Computed values

triclinic lithium magnesium chromium oxide LiMgCr2O7 [#1] by r2SCAN+U => formation enthalpy -2.05 eV per atom
Si: silicon with 1 F and 1 Sn added, and 3 Si removed, in charge state −1, structure 44154a by r2SCAN => energy relative to the initial configuration -1.75 eV
SrCl2 [Pnnm] by PBE => cell volume per atom 34.2 A^3/atom [measured: SrCl2 (Fm-3m): volume = 28.23 Å³/atom (diffraction)]
zinc-blende AlP [#216], +1.6% biaxial strain in (110), no Poisson relaxation by PBEsol => lowest zone-center optical phonon frequency (negative if imaginary) 414.6 cm^-1
tetragonal silver bismuth oxide Ag3BiO3 [#80] by HSE06 => calculated energy band gap 2.62 eV
K2Zn(CO3)2 [C2/m] by r2SCAN => calculated energy band gap 3.90 eV
hexagonal lanthanum silver boride LaAg3B2 [#191] by PET-MAD-S 1.6 (machine-learned potential) (remark: without LO-TO splitting) => highest optical phonon frequency at Γ 444 cm^-1
hexagonal GaInAsI [#187] by rev-vdW-DF2 => calculated energy band gap 0.20 eV
orthorhombic Hf-Al compound HfAl6 [#65] by r2SCAN => theoretical density 4.90 g/cm3, decomposition energy ΔE_d (compound minus competing phases) 25 meV per atom, cohesive energy E_c 4.21 eV per atom, DOS at E_F 0.37 per eV per atom
cubic CdSe [#216], biaxial ε_∥ = -1.6%, (001) plane by PBEsol => calculated energy band gap 0.42 eV [measured: unstrained CdSe (sphalerite, F-43m): band gap = 1.7 eV (300 K, direct)]
monoclinic ordered Hg0.5Cd0.5O [#12] by optB86b-vdW => calculated energy band gap 0.55 eV
Li2SnO3 [C2/c] by HSE06 => formation enthalpy -1.92 eV per atom